cubic Ru₂FeGa (Fm3̄m)
functional: r²SCAN
elastic constant (C11): 347 GPa
elastic constant (C12): 180 GPa
elastic constant (C44): 151 GPa

triclinic ZnGa₃ON₃ (P1), missing N atom, Wyckoff position 1a (0.15, 0.33, 0.44)
functional: r2SCAN with HSE06 band edges
remark: further charges may be stable
unpaired electrons (charge +3): 0.00
unpaired electrons (charge +1): 0.00
unpaired electrons (charge 0): 1

orthorhombic Sr₄Hf₄O₁₁ (Amm2), using the Sr₄Ti₄O₁₁ cell parameters
functional: r²SCAN
calculated band gap: 1.16 eV

tetragonal BaRu₄Ge₄ (I4/m)
functional: r²SCAN
quadrupole coupling size (Ru): 64.8 MHz
highest NQR line (Ru): 19.4 MHz
field gradient Vzz (Ge): 13.0 ×10²¹ V/m²
field gradient's asymmetry (Ge): 0.53
quadrupole coupling size (Ge): 61.6 MHz
highest NQR line (Ge): 10.0 MHz

tetragonal Ba₅Zn (P4/mmm)
functional: r²SCAN
volume: 55.2 Å³/atom

orthorhombic Ba₂SrThSe₇ (Imm2)
functional: r2SCAN+rVV10
electron effective mass: 0.38 m_e

Fe7Ga12 (P-1)
functional: r²SCAN
resistivity times mean free path along worst axis: 21.7 ×10⁻¹⁶ Ω m²
spin polarisation of current: 68 %

orthorhombic Ba₂InBi₂F(010) surface (P2₁2₁2₁)
functional: r2SCAN+rVV10
surface energy: 0.66 J/m2

tetragonal Ca₅Bi₃F (I4/mcm), Bi-on-F antisite, Δμ at the growth limit of lowest defect ΔHf
functional: r2SCAN+rVV10 with HSE06 band edges
remark: further charges may be stable
formation energy with Fermi level in mid gap: 2.45 eV

La2Ni4AgSi3 (P-4m2)
functional: r²SCAN
remark: metallic, and in good metals electrons carry most of the heat
bulk over shear modulus: 3.18
longitudinal sound speed: 5.04 km/s
transverse sound speed: 2.37 km/s
mean sound speed: 2.67 km/s
Debye temperature: 311 K
minimum lattice thermal conductivity: 0.83 W/(m K)

rhombohedral MgMnS₂ (R3m)
functional: r²SCAN
remark: without LO-TO splitting
highest zone-center phonon: 346 cm-1

monoclinic AsSBr (P2₁/m), two-dimensional (2D) nanosheet, 3 layers thick
functional: HSE06+D3
surface ionization energy: 6.65 eV

rhombohedral In₄BAs₄Sb (R3m)
functional: r²SCAN
volume: 26.9 Å³/atom

tetragonal Mg₈Sb (I4/mmm)
functional: r²SCAN
bulk modulus: 42 GPa

trigonal Y₃BiSe₄F₄ (P3m1)
functional: DD-RSH-CAM
calculated band gap: 2.84 eV

amorphous B₀.₆₂₉N₀.₃₇₁:H (30 at.% H, density 2.040 g/cm³)
functional: r2SCAN+rVV10
remark: a learned potential made the glass
Young's modulus: 161.906 GPa
mean coordination: 3.958
mean bond length: 1.582 Å
formation energy: -0.480 eV/atom
pressure: 6.125 GPa

beta-Al₂TiO₅ (Cmcm), (100) plane strained biaxially by +0.75%
functional: vdW-DF-cx
calculated band gap: 3.12 eV

BaTc2O8 (C2/m)
functional: r²SCAN
hole mass (at 4° from a): 2.2 m_e
hole mass (at 4° from the normal to the ab plane): 4.3 m_e
hole mass (along b): 15 m_e

hexagonal Ba₅V₃O₁₂F(101̄1) surface (P6₃/m), terminated by half a layer of O, with Ba, half a layer of O and O beneath, from the bulk band edges
functional: r²SCAN
surface ionization energy: 5.95 eV

orthorhombic CsAgCl₂
functional: r2SCAN+rVV10
bulk modulus: 26 GPa

HgZn4Te5 (I-4m2)
functional: GGA-PBEsol
formation energy: -0.34 eV/atom

tetragonal Au₂MnAl (P4/mmm)
functional: r²SCAN
unscreened plasma energy of free electrons: 5.91 eV
least unscreened plasma energy over polarisations: 5.83 eV
lowest plasmon: 12.23 eV
plasmonic quality −ε1/ε2 at 633 nm: 0.29
sunlight absorbed by an opaque piece: 35 %
daylight through a 10 nm film: 19 %

monoclinic HfCu₃Si₂ (C2/m)
functional: r²SCAN
nearest neighbours (Si–Si): 2.24 Å
nearest neighbours (Cu–Si): 2.26 Å
nearest neighbours (Hf–Si): 2.76 Å

tetragonal Li₂Sr₂Nb₄O₁₃ (I4/mmm)
functional: r²SCAN
field gradient Vzz (Li): 0.22 ×10²¹ V/m²
field gradient's asymmetry (Li): 0.00
quadrupole coupling size (Li): 0.214 MHz
highest NQR line (Li): 0.107 MHz
field gradient Vzz (Sr): 0.142 ×10²¹ V/m²
field gradient's asymmetry (Sr): 0.00

CdHgS2 (C2), -1.2% biaxial strain in the (010) plane
functional: PET-MAD-S 1.6 (machine-learned potential)
energy relative to the unstrained cell: 1.531 meV/atom
mean in-plane stress, positive in tension: -0.904 GPa

rhombohedral GeP₃ (R3̄m)
functional: r2SCAN + spin-orbit coupling
remark: The undoped crystal's own electrons and holes change the coefficient by 10 μV/K or more up to 10²¹ per cm³ at 300 K, up to 10²¹ at 600 K and up to 10²¹ at 900 K, and the second set's often at heavier doping and lower temperature too. Those values hang on the overlap, and on giving electrons and holes the same relaxation time. r2SCAN can close a real gap. HSE06 gives these bands no gap
undoped carriers of each sign (300 K): 3.4e+21 per cm³
undoped carriers of each sign (600 K): 3.4e+21 per cm³
undoped carriers of each sign (900 K): 3.4e+21 per cm³

rhombohedral Fr₃Mn₂O₈ (R3̄m)
functional: HSE
calculated gap of one spin: 3.76 eV

cubic TmNi₄Cd (F4̄3m)
functional: r²SCAN
volume: 13.8 Å³/atom

ε-Cu₃Sn (Pmmn)
functional: r²SCAN
shear modulus: 45.4 GPa
Young's modulus: 121 GPa
Poisson ratio: 0.34
density: 9.16 g/cm³
hydrostatic bulk modulus: 123 GPa
universal anisotropy index: 0.40
experimental value: shear modulus = 46.7 GPa (ultrasonic pulse-echo), Young's modulus = 108.3 GPa (293 K, static compression test), Poisson's ratio = 0.32 (ultrasonic pulse-echo), density = 8.9 g/cm³ (orthorhombic Cu3Ti type), bulk modulus = 113.8 GPa (ultrasonic pulse-echo)

monoclinic Rb₂KF₆ (Pm)
functional: r²SCAN
volume: 19.9 Å³/atom

monoclinic Fe₃NiP₄ (Pm)
functional: r²SCAN
elastic constant (C46): -4.9 GPa

tetragonal Zr₂Co₅AlB₂ (P4/mbm)
functional: r²SCAN
electrons per atom (filled shells, B 2p): 2.7
band centre from the Fermi level (filled shells, B 2p): -4.36 eV